DFT results

| Formula | Symmetry | System | Functional | Remark | Result | observed |
|---|---|---|---|---|---|---|
| Ga2SeS | P3m1 | sheet, 1 layer | PBE+D3(BJ) | - | cleaving energy 0.29 J m-2 | - |
| NbAl₂ | P6/mmm | - | r2SCAN+D3(BJ) | - | mean atomic volume 15.9 Å^3/atom | - |
| VBr₃ | R3̄ | - | DFT-HSE06 | - | computed direct band gap 2.52 eV | - |
| PbCO₃ | R3̄c | - | DFT-HSE06 | - | computed bandgap 4.49 eV | PbCO3 (Pnma): band gap 4.4 eV |
| KAg2PO4 | I-42m | - | r2SCAN+rVV10 | - | crystal density 5.16 g/cm³; formation energy with respect to competing phases -4 meV/atom; E_coh per atom 4.43 eV atom⁻¹ | - |
| ScHf₂Ru₃Si₃ | Amm2 | - | r2SCAN+rVV10 | - | mean atomic volume 15.4 Å^3/atom | - |
| Sr2ScReO6 | I4/m | - | DFT-r2SCAN | - | crystal density 6.51 g/cm³; formation energy with respect to competing phases -29 meV/atom; E_coh per atom 6.17 eV atom⁻¹ | - |
| AcNiO₃ | Pm3̄m | double counting: following, kelvin: 600 | PBEsol+DMFT at 600 K | - | spectral weight on magnetic ions normalised to the total at the poorer edge of the DMFT energy gap, assigned 0 if there is no gap or a broad band sets it 0.0 % | - |
| Mo3Se5S | - | sheet | Stillinger-Weber (force field) | doubtful: the cell and its end members may not have kept one structure | mixing enthalpy ΔH_mix with respect to MoSe₂ and MoS₂ in the same 2D structure 5.779 meV/atom | - |
| KBi(IO₃)₄ | Pnc2 | - | r2SCAN, of the electrons alone, at long wavelengths | - | linear birefringence 0.041; refractive index n 2.103 | - |
| TiNF | Pmmn | - | r2SCAN+rVV10 | - | mean atomic volume 11.4 Å^3/atom | - |
| FeF₃ | Cmmm | - | r2SCAN+U | - | crystal density 3.02 g/cm³ | FeF3 (hexagonal): density 3.52 g/cm³ |
| Cu₃FeF₆ | R3̄ | - | r2SCAN+U | - | maximum magnetic moment on an individual atom 4.07 μ_B; Js 0.00 T; energy by which FM order is favored over the best competing order -3 meV per magnetic atom | - |
| HfTaC₂ | R3̄m | - | r2SCAN with the coupling to phonons | - | r2SCAN Sommerfeld coefficient 3.95 mJ/(mol K²) | - |
| Cs₂CuF₄ | Cmce | - | DFT-r2SCAN | - | mean atomic volume 19.5 Å^3/atom | - |
| CdCN₂ | R3̄m | - | PET-OMAD-S (machine-learned potential) | without LO-TO splitting | highest optical phonon frequency at Γ 2031 1/cm | - |
| GaAs with C doping at a level of 10^17 cm⁻³ (growth conditions: 800 °C, anion share 0) | - | - | VASP (PBEsol) | - | log₁₀ of the hole density in cm⁻³ 17.44; log10 of the number of compensating elementary charges per cm³ 12.52; log₁₀ of the solubility C_sol in cm⁻³ 15.01; supersaturation in energy terms 0.425 eV | - |
| NaSbF₆ | Fm3̄m | - | PBE0@PBE | - | computed bandgap 8.50 eV | - |
| Sr₂ScVO₆ | C2/m | - | DFT-r2SCAN | - | total magnetic moment per atom 0.00 μB per atom | - |
| C15 LaMg₂ | - | - | DFT-r2SCAN | - | mean atomic volume 28.3 Å^3/atom | volume 28.14 Å³/atom (diffraction) |
| KAgC₂ | P4/mmm | - | DFT-HSE06 | - | computed bandgap 3.24 eV | - |
| Sr₂YTaO₆ | R3̄ | - | r2SCANh | - | computed bandgap 5.27 eV | Sr2YTaO6 (P21/c): optical gap 4.7 eV (at room temperature, from the onset of optical absorption) |
| layered LiRhO₂ | - | -2% biaxial strain in the (0001) plane | DFT-PBEsol | - | mean atomic volume 9.1 Å^3/atom | - |
| Ag3Sn | Pm-3m | - | DFT (LDA) | doubtful | mean carrier speed at the Fermi energy 11.82 10⁵ m/s | - |
| Li₂NiH₅ | P4/mmm | - | DFT-r2SCAN | - | total magnetic moment per atom 0.00 μB per atom | - |
| NaLi3O2 | Pn-3m | - | DFT-PBE | - | conduction-band effective mass 0.54 m_e | - |
| wurtzite GeC | - | at 1.5 GPa | TPSS | - | harmonic mean of the directional hole effective masses 0.459 m_e | - |
| RuP₄ | P1̄ | - | r2SCAN+rVV10 | - | E_f -0.53 eV atom⁻¹ | - |
| sphalerite-type CdTe | - | -2.4% biaxial strain in the (001) plane | WC | - | conduction-band effective mass 0.05 m_e | unstrained CdTe (F-43m): electron mass 0.11 m_e (298 K) |
| Pt₄Zn₃Ge₅ | P4̄3m | - | linear response in r2SCAN | - | total EPC strength 0.85 | - |
| LaB₃O₆ | R3 | - | DFT-PBE | - | crystal density 4.97 g/cm³; formation energy with respect to competing phases 45 meV/atom; E_coh per atom 6.89 eV atom⁻¹ | LaB3O6 (C2/c): density 4.2 g/cm³ (single crystal, X-ray density, X-ray diffraction) |
| rock-salt LaTe | - | - | DFT-PBEsol | without LO-TO splitting | highest optical phonon frequency at Γ 156 1/cm | - |